The first ionization potential is 6.37 eV for Es and 6.77 eV for chromium.